DFT results

Crystal  Symmetry  System  Functional  Remark  Result  expt.
wolframite-type ScNbO4  P2/c  Ru substituting for Sc, 1 in 4  DFT (LDA)  doubtful  calculated widest gap near the Fermi level 1.342 eV  undoped ScNbO4 (monoclinic wolframite-type, P2/c): band gap 4.8 eV (powder, UV-vis diffuse reflectance)
cubic TiS2  -  shear strain of +6.75% between the [110] and [001] directions  DFT (LDA)  -  lowest optical phonon at the zone centre (negative if imaginary) 72.53 cm⁻¹  -